Calculated properties

formula & space group & case & theory & theoretical Eg [eV] & experimental value \\
\hline
Ba₂PaAs₃ & C2/m & - & HSE06 & 1.2 & - \\
Ca2Cu3PdGe2P2 & C2 & - & PBEsol & 0.0 & - \\
PbNpBO₆ & C2 & - & HSE06 & 2.0 & - \\
Zr4Ti2Ni9 & Cm & - & HSE06 & 0.0 & - \\
cubic TlI & - & - & HSE06 & 2.4 & TlI (Cmcm): band gap = 2.79 eV \\
Ba₃MgGa₂ & P2₁/c & - & r2SCAN & 0.0 & - \\
ordered CdS₀.₇₅Te₀.₂₅ & Pm & - & TM & 0.6 & - \\
Ag₂CdGeTe₄ & I4̄ & - & HSE06 & 0.8 & - \\
cubic perovskite NaNbO₃ & - & - & GW (G0W0@HSE06) & 3.2 & optical gap = 3.29 eV (cubic, powder, polymerised gel synthesis, UV-visible absorption) \\
ZnGa₅Sn & P4/mmm & - & r2SCAN & 0.0 & - \\
AgCu2F8 & P21/c & - & HSE06 & 2.6 & - \\
Tl2CdSnSe4 & I-42m & on the r2SCAN+rVV10 structure & PBE0 & 1.7 & band gap = 1.39 eV (optical) \\
BaSn₂Sb₂ & I4/mmm & - & r2SCAN+rVV10 & 0.0 & - \\
Al₂Te₃ & I4₁md & - & DD-r2SCANH & 2.8 & Al2Te3 (phase not stated): band gap = 2.5 eV \\
Rb3AuI2 & Immm & - & PBEsol & 3.4 & - \\
Zr₂SnS₅Se & P3m1 & - & HSE06+D3(BJ) & 1.2 & - \\